Simulation summary

According to MS2, CoZrSi2 in R-3m has a volume of 14 Å³/atom.

According to r2SCAN, K2S2O6 in P321 has a volume of 17 Å³/atom. When it is measured, the volume is 17.40 Å³/atom (diffraction).

According to r2SCAN, In2MoO3 in P-1 has a volume of 16 Å³/atom.

According to PET-OMat-S (machine-learned potential), Co5Al6 in Immm (+0.8% uniaxial strain along [100]) has a volume of 13 Å³/atom.

According to HSE06+D3, elemental fluorine (F) in P6_3/m (at 4 GPa) (remark: doubtful: two programs disagree under rVV10) has a volume of 13 Å³/atom.

At the SCAN+rVV10 level, TiNBr in R-3m shows a volume of 16 Å³/atom. Experiment gives TiNBr (Pmmn) a volume of 18.26 Å³/atom (diffraction).

According to MACE-MPA-0 (machine-learned potential), CoCe2Ge in P2_1/m has a volume of 22 Å³/atom.

According to PBEsol, CdNaCs2F6 in Fm-3m (+2.4% biaxial strain in the (001) plane) has a volume of 18 Å³/atom.

According to r2SCAN, YLaGe2 in Pmc2_1 has a volume of 25 Å³/atom.

At the r2SCAN level, SnCuNa2Cl6 in R3 shows a volume of 24 Å³/atom.

According to PBEsol, TiPt5 in Cmmm has a volume of 15 Å³/atom.

At the PBEsol level, VTaTi2N2 in P4mm shows a volume of 12 Å³/atom.

At the r2SCAN+D3(BJ)-ATM level, LiH4PCO3 in P2_1/c (-2.4% uniaxial strain along [010]) shows a volume of 10 Å³/atom. When unstrained LiH4PCO3 (P21/c) is measured, the volume is 9.95 Å³/atom (85 K, diffraction).

At the r2SCAN level, NiNbTi2 in P4/mmm shows a volume of 15 Å³/atom.

At the r2SCAN+U+rVV10 level, FeOF in P21/m shows a volume of 10 Å³/atom.

According to r2SCAN, Nb2VRu3 in Pmma has a volume of 15 Å³/atom.

According to r2SCAN+rVV10, CdCaRb2As2 in P-4m2 has a volume of 31 Å³/atom.

According to HSE06, BiCdRbI6 in P312 (at 1.5 GPa) has a volume of 43 Å³/atom.

At the r2SCAN level, Ga5Ag5Sr2 in Pmmm shows a volume of 20 Å³/atom.

According to r2SCAN+rVV10, PaAc2Rb2Se6 in C2/m has a volume of 37 Å³/atom.

At the PBEsol level, Fr3Bi in Fm-3m shows a volume of 52 Å³/atom.

According to LDA, Al2NP in R3m (at 10 GPa) has a volume of 14 Å³/atom.

According to r2SCAN, PtCo3Si4 in R3 has a volume of 11 Å³/atom.

According to r2SCAN, ordered Mg0.5Zn0.5Co2S4 in F-43m has a volume of 16 Å³/atom.

At the r2SCAN level, Cu2SrSe2 in I4/mmm shows a volume of 20 Å³/atom.

At the r2SCAN level, CdAg2GeO4 in I-4 shows a volume of 14 Å³/atom.

At the r2SCAN level, Co5Hf3B2 in P4/mbm shows a volume of 12 Å³/atom.

At the PBEsol level, Al2Mg4Y3 in C2/m shows a volume of 24 Å³/atom.

At the HSE06 level, NbCr2 in I41/amd shows a volume of 14 Å³/atom. Experimentally, NbCr2 (Fd-3m) has a volume of 14.13 Å³/atom (diffraction).

According to r2SCAN, YScMo2 in P4mm has a volume of 21 Å³/atom.

At the HSE03 level, CuLiS in P6_3/mmc shows a volume of 15 Å³/atom.

At the r2SCAN+rVV10 level, Cs3ScSb2 in Ibam shows a volume of 47 Å³/atom.